First-principles data

Formula; Space group; Case; Functional; Remark; Atomic volume [Å3/atom]; measured
MgCdHgTe3; Imm2; -; LDA; doubtful: the cell isn't fully relaxed; 33.5; -
In3GaSe3S; R3m; -; r2SCAN+D3(BJ); -; 27.5; -
Cs2WO2S2; C2/c; -0.75% biaxial strain in the (001) plane; PET-OMat-S (machine-learned potential); -; 31.5; -
Rb2Cu2HfS4; C222; +1.5% uniaxial strain along [001]; PBEsol; -; 23.5; -
AcAl3; P63/mmc; -; r2SCAN; -; 24.4; -
In3AlP3As; Amm2; +1.2% biaxial strain in the (010) plane; SCAN+rVV10; -; 25.1; -
LaScPd2; R-3m; -; r2SCAN; -; 22.6; -
HfZrTi2As2; I4mm; -; r2SCAN; -; 17.5; -
SrZn2Al3; P6/mmm; -; r2SCAN; -; 19.6; -
Ba3OSe2; P-3m1; -; HSE06; -; 30.5; -
AgInTe2; Pna21; -; r2SCAN+rVV10; -; 33.5; AgInTe2 (I-42d): volume 33.02 Å³/atom (diffraction)
Zr4Ti3VAs4; C2/m; -; r2SCAN; -; 17.4; -